First-principles data

| crystal | space group | system | functional | remark | heat of formation [eV per atom] | measured |
|---|---|---|---|---|---|---|
| Lu2Ir2Al intermetallic | Immm, orthorhombic | - | DFT-PBEsol | - | -0.93 | - |
| bismuth platinum sulfide BiPtS | C2/c, monoclinic | - | r²SCAN+rVV10 | - | -0.17 | - |
| YOs2Si2 | I4/mmm | - | r²SCAN+rVV10 | - | -0.78 | - |
| Li2AgBr3 | P-3m1 | - | DFT-r2SCAN | - | -1.30 | - |
| lanthanum rhodium sulfide LaRhS3 | Pnma, orthorhombic | - | DFT-HSE06 | - | -1.58 | - |
| cesium thallium oxide CsTlO2 | C2/c, monoclinic | - | DFT-r2SCAN | - | -1.03 | - |
| SrTh4Co3Ni intermetallic | Pmmn, orthorhombic | - | r²SCAN+rVV10 | - | -0.16 | - |
| SrSiF6 | R-3m | - | DFT-PBE | - | -3.48 | - |
| LiAgF4 | C2/m | - | DFT-r2SCAN | - | -1.88 | - |
| potassium copper niobium selenide K2CuNbSe4 | Fddd, orthorhombic | - | DFT-PBE | - | -0.95 | - |
| SnCl2 | P-3m1 | no spin | r²SCAN+rVV10 | - | -1.12 | SnCl2 (Pnma): formation enthalpy -325.1 kJ/mol (298 K, tabulated standard enthalpy of formation) |
| iron selenide Fe2Se3 | Pmmn, orthorhombic | - | DFT-r2SCAN | - | -0.34 | - |
| full-Heusler TiPd2Sn | - | - | r²SCAN+rVV10 | doubtful: it includes the strain energy of another functional's geometry | -0.64 | - |
| magnesium chromium nitride Mg2CrN3 | Cmc21, orthorhombic | - | DFT-r2SCAN | - | -0.85 | - |
| hafnium tantalum nitride HfTaN2 | P-6m2, hexagonal | - | PET-OMAD-S (machine-learned potential) | - | -1.60 | - |
| PuZn2 intermetallic | Fd-3m, cubic | - | DFT-r2SCAN | - | -0.28 | - |